formula & symmetry & functional & isotropic shear modulus [GPa] & aggregate Young's modulus [GPa] & Poisson coefficient ν in the isotropic approximation & C11 [GPa] & C12 [GPa] & C13 [GPa] & measured \\
\hline
CuInTe2 & I-42d & HSEsol & 22.8 & 59.7 & 0.310 & 71.4 & 43.0 & 42.7 & Young's modulus = 64 GPa (chalcopyrite, ultrasound), Poisson's ratio = 0.313 \\